1. 9R Li in R-3m: DFT (LDA) atomic volume 18.8 Å³ per atom [experimental value: volume = 21.06 Å³/atom (20 K, diffraction)]
2. CsCl-type AgLa in No. 221: CHGNet 0.3.0 (machine-learned potential) atomic volume 28.3 Å³ per atom [experimental value: volume = 26.58 Å³/atom (diffraction)]
3. NiNa2SiO4 in No. 7: r2SCAN+U atomic volume 12.6 Å³ per atom
4. hR3-calcium disilicide: DFT (PBEsol) atomic volume 21.9 Å³ per atom [experimental value: CaSi2 (P-3m1): volume = 22.25 Å³/atom (diffraction)]